Computed values

Calculations on CrB-type niobium monoboride in #63 (+1% uniaxial strain along [010], other dimensions held) with SevenNet-0 (machine-learned potential) yield an E$_{strain}$ of 1.246 meV per atom and a stress along the uniaxial loading direction (positive for tension) of 3.430 GPa.
With r2SCAN meta-GGA, we obtain for KAgTa$_{2}$O$_{6}$ in #225 a magnetic moment of 0.00 μ_B/atom.
With DFT (PBEsol), we obtain for HfSnC$_{2}$ in #115 a lowest zone-centre optic mode frequency (negative when imaginary) of 119.0 cm-1, an average lattice thermal conductivity at 300 K of 60.58 W/m·K, an in-plane (⊥ c) lattice thermal conductivity at 300 K of 68.07 W/m·K, a phonon thermal conductivity along the c-axis at 300 K of 45.61 W/m·K and a mean κ$_{lat}$ of the monoisotopic crystal at T = 300 K of 69.95 W/m·K.
Measurements on LaI (P63/mmc) find a volume of 32.46 Å³/atom (diffraction). With DFT-LDA, we obtain for LaI in P63/mmc an average volume per atom of 30.5 Å³ per atom.
Calculations on Cs$_{2}$RbCl$_{2}$ in #166 with rev-vdW-DF2 yield an enthalpy of formation of -1.67 eV atom⁻¹.
In the lab, unstrained Al4C3 (R-3m) shows a highest zone-centre phonon of 864.4 cm⁻¹ (powder, Raman). With DFT (PBEsol), we obtain for rhombohedral aluminum carbide (+2.25% uniaxial strain along [0001]) (remark: without LO-TO splitting) a highest-frequency Γ mode without LO–TO splitting of 809 cm-1.
Calculations on Cs2PdCl4F in I4/mmm with HSE06 hybrid DFT yield a calculated bandgap energy of 1.81 eV.
With r2SCAN meta-GGA, we obtain for MgRhF$_{6}$ in #148 an average volume per atom of 12.2 Å³ per atom.
Calculations on RbIrSeS in #156 with r2SCAN meta-GGA yield a ρ$_{calc}$ of 7.03 g/cm³ and an atomization energy per atom of 4.11 eV atom⁻¹.
Calculations on CsNa$_{2}$Au$_{3}$Bi$_{2}$ in #166 with r2SCAN+rVV10 yield a magnetic moment of 0.00 μ_B/atom.
Calculations on ScInGaN$_{3}$ in #156 (+0.75% biaxial strain in the (0001) plane) with PET-MAD-S 1.6+D3(BJ) (machine-learned potential) yield an average volume per atom of 11.0 Å³ per atom.
Calculations on LaAgSeCl$_{2}$ in #63 with r2SCAN+D4 yield an enthalpy of formation of -1.87 eV atom⁻¹.
Experimentally, NbSiAs (P4/nmm) at ambient pressure has a resistivity of 410 μΩ cm (300 K). Calculations on NbSiAs in #129 (at 4 GPa) with DFT (PBEsol) yield a bulk resistivity at room temperature of 33.2 μΩ cm.
With G0W0@r2SCAN, before the exciton, we obtain for Cs$_{3}$AlO$_{3}$ in #14 a one-shot GW bandgap before subtracting the exciton binding energy of 4.89 eV.
When BaMgGe (anti-PbFCl type, P4/nmm) is measured, the density is 4.56 g/cm³ (from cell volume, X-ray). Calculations on BaMgGe in #62 with r2SCAN meta-GGA yield a ρ$_{calc}$ of 4.54 g/cm³, an E$_{compound}$ − E$_{competing}$ phases of 51 meV per atom and an atomization energy per atom of 3.13 eV atom⁻¹.
Calculations on Cs$_{2}$AgAs in #63 with r2SCAN meta-GGA yield an average volume per atom of 37.0 Å³ per atom.
Calculations on Cd$_{4}$SSe$_{2}$Te in #6 with PET-OMat-S+D3(BJ) (machine-learned potential) yield a lowest zone-centre optic mode frequency (negative when imaginary) of 26.00 cm-1.
Calculations on $\mathrm{Sb_{Si}}$ in Mg$_{2}$SnSiN$_{4}$ in #82 (under +3% of biaxial strain in the (001) plane, 1 in 4) with DFT (PBEsol) yield a ΔE$_{sub}$ of 5.00 eV.
Calculations on CaRh$_{2}$P$_{2}$ in #139 with DFT (PBE) yield an average DOS within approximately ±0.2 eV of the Fermi level of 0.608 states/eV per atom.
In the lab, ErOCl (R-3m) shows a formation enthalpy of -1003 kJ/mol, or -3.464 eV/atom (powder, 298 K, oxide melt drop solution calorimetry). With r2SCAN+rVV10, we obtain for ErOCl in #186 an enthalpy of formation of -3.57 eV atom⁻¹.
With r2SCAN+U, we obtain for Be$_{4}$Al$_{5}$Mo$_{3}$O$_{16}$ in #6 a ρ$_{calc}$ of 4.61 g/cm³ and an E$_{compound}$ − E$_{competing}$ phases of 13 meV per atom.
With DFT-LDA, we obtain for LaBeSi in P-6m2 a magnetic moment of 0.00 μ_B/atom.
Experimentally, KCrCl3 (phase not stated) has a formation enthalpy of -203.7 kcal/mol, or -1.767 eV/atom. With r2SCAN+U+rVV10, we obtain for KCrCl$_{3}$ in #15 an enthalpy of formation of -1.72 eV atom⁻¹.
Calculations on MgCu$_{2}$Al in #225 with DFT (PBE) yield a ρ$_{calc}$ of 5.19 g/cm³, an E$_{compound}$ − E$_{competing}$ phases of 37 meV per atom, an atomization energy per atom of 3.18 eV atom⁻¹ and a N(E$_{F}$) of 0.24 per eV per atom.
Calculations on rutile niobium dioxide with r2SCAN meta-GGA yield a smallest principal plasma frequency ħω_p of 3.07 eV and a solar absorptance α$_{s}$ (flat surface) of 56 %.
Experimentally, InN (P63mc) has a band gap of 0.7 eV (300 K, direct). With HSE06 hybrid DFT, we obtain for indium nitride a calculated bandgap energy of 0.73 eV.
Calculations on ZnBe$_{4}$S$_{5}$ in #156 with HSE06 hybrid DFT yield a calculated E$_{g}$ (direct) of 4.82 eV, a ρ$_{calc}$ of 2.83 g/cm³ and an E$_{compound}$ − E$_{competing}$ phases of 41 meV per atom.
Calculations on Nb$_{4}$O$_{5}$ in #65 with r2SCAN meta-GGA yield a ρ$_{calc}$ of 6.76 g/cm³, an E$_{compound}$ − E$_{competing}$ phases of 32 meV per atom, an atomization energy per atom of 6.83 eV atom⁻¹ and a N(E$_{F}$) of 0.24 per eV per atom.
Experiment gives InBr3 (C2/m) a density of 4.74 g/cm³ (298 K) and a cohesive energy of 2.59 eV per atom (heats of formation). Calculations on indium(III) bromide in #14 with r2SCAN+rVV10 yield a ρ$_{calc}$ of 4.39 g/cm³ and an atomization energy per atom of 2.68 eV atom⁻¹.
With an independent-particle absorption spectrum (r2SCAN, shifted to HSE06's gap), we obtain for LuAl$_{3}$O$_{6}$ in #146 an independent-particle electronic dielectric constant of 3.31, a long-wavelength birefringence in the independent-particle approximation of 0.032, a static refractive index in the independent-particle approximation of 1.82, a refractive-index anisotropy Δn at 589 nm (when below the direct energy gap) of 0.033, a n at 589 nm (for ħω < direct E$_{g}$) of 1.84 and a variation of the optical absorption onset with polarisation of 0.13 eV.
With r2SCAN, from the elastic constants, we obtain for PaPS in #139 a v$_{L}$ (polycrystal) of 4.92 km/s, a transverse elastic wave velocity v$_{t}$ of the polycrystalline material of 2.80 km/s and a Debye temperature θ$_{D}$ calculated from elastic constants of 345 K.
With DFT (PBE), we obtain for Co2RhAl3 in P-3m1 an enthalpy of formation of -0.72 eV atom⁻¹.